Calculations on HfV<sub>6</sub>P<sub>4</sub> (P-6m2) (constrained to the HfCr<sub>6</sub>P<sub>4</sub> lattice) with MACE-MPA-0 (machine-learned potential) yield a bulk modulus B<sub>0</sub> of 330 GPa.
Calculations on the neutral Cd<sub>i</sub> defect in MgCd<sub>2</sub>Se<sub>3</sub> (Cm) (24-atom simulation cell, with respect to the elemental phases) with PBEsol+D3(BJ) (remark: doubtful: it includes the strain energy of another functional's geometry) yield a formation enthalpy of 2.31 eV.
With DFT-r2SCAN, we obtain for SbO2 (Pnna) a band gap E<sub>g</sub> neglecting spin-orbit coupling (r2SCAN) of 2.63 eV. As measured, SbO2 (phase not stated) has an optical gap of 2.95 eV (UV spectroscopy).
With DFT-r2SCAN, we obtain for Ca<sub>2</sub>Fe<sub>2</sub>C<sub>3</sub> (C2/m) an ε<sub>2</sub> at 3 eV excluding the intraband (Drude) term of 11 and an ε<sub>2</sub> at 5 eV excluding the intraband (Drude) term of 6.5.
Calculations on the (101̄0) trigonal MgLaAu₂Zn₂ surface (P3̄m1) (d_slab = 11.6 Å) with DFT-r2SCAN yield a DOS within ~0.2 eV of E<sub>F</sub> of 0.614 states/eV per atom.
Calculations on the (100) face of Mg<sub>3</sub>PtO<sub>2</sub>(BO<sub>3</sub>)<sub>2</sub> (C2/m) (top layer O, then Mg, O and B, from the bulk band edges) with DFT-HSE06 yield a surface EA of 3.51 eV.
Calculations on BaCa<sub>2</sub>As<sub>2</sub> (P-3m1) (calculated at 600 K) with r²SCAN+rVV10 yield a frequency below which phonons contribute 50% of κ<sub>L</sub> in 100 nm grains of 56 cm⁻¹ and a frequency below which phonons contribute 90% of κ<sub>L</sub> in 100 nm grains of 121 cm⁻¹.
Calculations on In5P2As2Sb (R3m) with PET-MAD-S 1.6 (machine-learned potential) yield a lowest zone-center optical phonon frequency (negative if imaginary) of 30.47 cm⁻¹.
Calculations on MnCr<sub>4</sub>Te<sub>8</sub> (R-3m) with r²SCAN+rVV10 yield a 3d orbital population per Mn atom (occupied states) of 5.4, a band center ε_3d − E<sub>F</sub> of occupied Mn states of -3.58 eV, a 3d orbital population per Cr atom (occupied states) of 4.9, a band center ε_3d − E<sub>F</sub> of occupied Cr states of -1.99 eV, a 5s orbital population per Te atom (occupied states) of 1.8 and a band center ε_5s − E<sub>F</sub> of occupied Te states of -11.06 eV.
Calculations on Cu<sub>3</sub>BrCl<sub>3</sub> (P6<sub>3</sub>/m) with r²SCAN+U+rVV10 yield a N_3d(E<sub>F</sub>) of Cu in states/(eV·Cu atom) of 0.87, a N_4p(E<sub>F</sub>) of Br in states/(eV·Br atom) of 0.87 and a N_3p(E<sub>F</sub>) of Cl in states/(eV·Cl atom) of 0.52.
With DFT-r2SCAN, we obtain for La<sub>8</sub>IrIn<sub>2</sub> (C2/m) a shear modulus of 14.5 GPa, a Young modulus of 39.1 GPa, a Poisson ratio (ν) of 0.35, a density of 7.28 g cm⁻³, an incompressibility K of 42.5 GPa and a universal elastic anisotropy index of 1.4.
Calculations on TiCuAl (Imma) with DFT-r2SCAN yield a net magnetization of 0.35 T and a spin polarisation at the Fermi level of 15 %.
Calculations on BeZrTe (P-3m1) with r²SCAN+rVV10 yield a mean atomic volume of 21.0 Å³/atom.
With DFT-r2SCAN, we obtain for La<sub>2</sub>Mn<sub>2</sub>Si<sub>2</sub>C (C2/m) a net magnetization of 0.00 Bohr magnetons per atom.
With r²SCAN+rVV10 with HSE06 band edges, we obtain for La<sub>2</sub>TiO<sub>5</sub>(001) [Pnma] with an InSb(110) [F-43m] overlayer a valence-band edge of InSb above that of La<sub>2</sub>TiO<sub>5</sub> of 2.97 eV and a conduction-band edge of InSb above that of La<sub>2</sub>TiO<sub>5</sub> of -2.04 eV.
Calculations on ScSI (Pmmn) with r²SCAN+rVV10 shifted to the HSE06 gap yield a refractive index for 589 nm light polarised parallel to the a-axis of 2.67, a n (E ∥ b, λ = 589 nm) of 2.54 and a refractive index at 589 nm for light polarized along c of 2.47.
Calculations on Li<sub>3</sub>Sr<sub>2</sub>TaN<sub>4</sub> (Pnnm) with DFT-r2SCAN yield a 44 component of the elastic stiffness tensor in Voigt notation of 44.8 GPa, a 55 component of the elastic stiffness tensor in Voigt notation of 65.4 GPa and a 66 component of the elastic stiffness tensor in Voigt notation of 55.3 GPa.
With DFT-r2SCAN, we obtain for Sc<sub>4</sub>C<sub>2</sub>BiAs (P-6m2) a band center ε_6p − E<sub>F</sub> of occupied Bi states of -3.07 eV, a 4s orbital population per As atom (occupied states) of 1.6, a band center ε_4s − E<sub>F</sub> of occupied As states of -10.63 eV, a 4p orbital population per As atom (occupied states) of 3.9 and a band center ε_4p − E<sub>F</sub> of occupied As states of -2.58 eV.
Calculations on Hf<sub>2</sub>Zr<sub>2</sub>S<sub>3</sub>Se<sub>5</sub> (P3m1) ((0001) in-plane biaxial strain of +3%) with rev-vdW-DF2 yield a mean atomic volume of 25.0 Å³/atom.
Calculations on YZrSb<sub>2</sub> (R-3m) with DFT (LDA) yield a DOS within ~0.2 eV of E<sub>F</sub> of 0.525 states/eV per atom and an average Fermi velocity of 4.873 10⁵ m/s.
With r²SCAN+rVV10, we obtain for CaSnS2 (P21/m) (at 300 K) a third- to second-order force ratio F<sub>3</sub>/F<sub>2</sub> in percent at classical thermal displacements of 22, a four-phonon percentage of the total scattering rate of heat-carrying phonons of 17 and a coherences' conductivity κ<sub>C</sub> as a percentage of total lattice thermal conductivity of 11.
With DFT-r2SCAN, we obtain for K<sub>2</sub>ZrO<sub>3</sub> (Pnma) an α<sub>e</sub> of 2.75, an e⁻ polaron binding energy of 147 meV, an e⁻ polaron eff. mass of 0.95 m0 and an average ħω_LO of 52 meV.
With DFT-r2SCAN, we obtain for K<sub>2</sub>Zn(NH<sub>2</sub>)<sub>4</sub> (P-1) an average Bader volume per K atom of 20.4 Å3, an average Bader volume per Zn atom of 12.9 Å3, an average Bader volume per N atom of 18.5 Å3 and an average Bader volume per H atom of 5.0 Å3.
With DFT-r2SCAN, we obtain for MnRu<sub>2</sub>Sn (R-3m) (constrained to the MnRu<sub>2</sub>Ga lattice) a DOS within ~0.4 eV of E<sub>F</sub> of 0.503 states/eV per atom, a maximum phonon frequency at Γ (simulation cell) of 293.0 cm⁻¹ and a largest on-site spin moment of 3.407 μ_B. Experimentally, unstrained MnRu2Sn (Fm-3m) has an ordered moment of 3.4 μB (for Mn, 15 K, neutron powder diffraction).